cubic Zr3Pd4Sb4 in #215; r²SCAN; computed min. direct gap: 1.09 eV
monoclinic tridymite (SiO2) in #9; r²SCAN; computed min. direct gap: 6.36 eV; vs measured: SiO2 (P42/mnm): optical gap = 8.75 eV (single crystal, 290 K, optical absorption threshold)
Hf2ON2 in P1; HSE; computed min. direct gap: 3.22 eV; computed SOC-corrected band gap: 3.05 eV; computed lowest direct energy gap with spin–orbit effects: 3.20 eV
CaLaMnFeO6 in Pc; HSE; computed min. direct gap: 3.29 eV
monoclinic Ag2HgGeSeS3 in #8; HSE; computed min. direct gap: 1.04 eV; computed SOC-corrected band gap: 1.03 eV
Fr2PdP2 in Cmcm; HSE; computed min. direct gap: 1.87 eV; computed SOC-corrected band gap: 1.41 eV; computed lowest direct energy gap with spin–orbit effects: 1.87 eV
monoclinic Sr2B2O5 in #14; HSE; computed min. direct gap: 6.09 eV; computed SOC-corrected band gap: 6.09 eV
orthorhombic CsLuFeS3 in #63; HSE; computed min. direct gap: 2.03 eV